First-principles data

## Rb2PdC2 [P-3m1]
HSE06 results
calculated energy gap: 2.4 eV
measured: optical gap 2.77 eV (at the absorption edge's inflection point, at an unstated temperature, by diffuse reflectance, on a powder)

## VIn<sub>2</sub>Te<sub>4</sub> [P-3m1, #164], at 600 K
r²SCAN+rVV10 results
phononic part of the thermal conductivity for heat flow along the crystallographic a axis: 3.7 W/m·K
phonon thermal conductivity along b: 3.7 W/m·K
κ<sub>lat</sub> (c axis): 0.56 W/m·K